MnCrVSe4 (Cm) was studied in r²SCAN, where its highest phonon frequency equals 266 cm-1, its mean phonon frequency equals 158 cm-1, its Debye temperature of the mean phonon frequency equals 303 K, its widest phonon gap equals 0 cm-1, its zero point energy equals 29.4 meV/atom and its isochoric specific heat at 298 K equals 0.349 J/(g K).

Within r²SCAN, Sm3Pt7Sb4 (C2/m) is found to have an absorption of a small sphere in water (400 to 700 nm) of 13 μm²/μm³ and an absorption of a small sphere in water (700 to 1350 nm) of 5.8 μm²/μm³.

Within r²SCAN+rVV10, SmPoCl (P4/nmm) is found to have an electron density of states mass of 0.45 m_e, an effective density of conduction states at 300 K of 7.5e+18 per cm³, a distance to the next conduction band of 0.88 eV, a hole mass of 0.37 m_e, a hole density of states mass of 0.88 m_e and an effective density of valence states at 300 K of 2.1e+19 per cm³.

The point defect Sb_{Te} in BaPdTeO6 (P312) was studied in r²SCAN with HSE06 band edges, where its unpaired electrons (charge 0) equals 1 and its unpaired electrons (charge -1) equals 0.00.

Within GGA-PBEsol, a (110)-oriented surface of MgScHfFe (P4mm) (4.3 Å film) is found to have a work function of 3.67 eV.

BiZrO4 (Cmmm) was studied in r²SCAN, where its colour CIELAB (L*) equals 49, its colour CIELAB (a*) equals -5, its colour CIELAB (b*) equals -7 and its colour CIELAB (C*) equals 8.

Within r²SCAN+rVV10, non-crystalline GeO2-TiO2-Nb2O5-HfO2 (29.8 mol% TiO2, 13.3 mol% HfO2 and 10.5 mol% Nb2O5, balance GeO2) (remark: a learned potential made the glass) is found to have a harmonic heat capacity (100 K) of 0.197 J/(g K), a harmonic heat capacity (150 K) of 0.296 J/(g K), a harmonic heat capacity (200 K) of 0.373 J/(g K), a harmonic heat capacity (250 K) of 0.432 J/(g K), a harmonic heat capacity (300 K) of 0.478 J/(g K) and a harmonic heat capacity (400 K) of 0.540 J/(g K).

Within HSE, Fe on Ga's site in amorphous Ga2O3 (mean over sites) (remark: this method failed its lab check; a learned potential made the glass) is found to have a transition level above valence band (+1/0) of 0.97 eV, a transition level below conduction band (+1/0) of 2.78 eV, a transition level above valence band (0/-1) of 3.36 eV and a transition level below conduction band (0/-1) of 0.39 eV.

Within r²SCAN+U+rVV10, TlFe2AuCl8 (P-1) is found to have a volume of 26.9 Å³ per atom.

Within r²SCAN+rVV10, LaMgInSe3 (Cmcm) is found to have a distance to the next valence band of 0.45 eV.

CaY2Zn (P4/mmm) was studied in r²SCAN, where its largest spin moment within a sphere equals 0.15 μB.

Within HSE06+D3, BSe (R-3m) is found to have a volume of 16.4 Å³ per atom.

As measured, Mg3BN3 (P63/mmc) has a volume of 12.46 Å³/atom (diffraction). Mg3BN3 (P4/mmm) (started as P4/mmm) was studied in rSCAN, where its volume equals 10.6 Å³ per atom.

Na2CuPdF8 (Cmmm) was studied in r²SCAN, where its energy above hull equals 35 meV/atom, its cohesive energy equals 3.55 eV/atom and its density equals 3.88 g/cm³.

NbRu2Ir (P4/mmm) was studied in r²SCAN, where its elastic constant (C11) equals 440 GPa, its elastic constant (C12) equals 241 GPa, its elastic constant (C13) equals 242 GPa, its elastic constant (C33) equals 423 GPa, its elastic constant (C44) equals 221 GPa and its elastic constant (C66) equals 212 GPa.

Within GGA-PBEsol, AuCuGa2O4 (P-6m2) (at 4 GPa) is found to have a lowest optical phonon at the zone centre (negative if imaginary) of 47.41 cm⁻¹.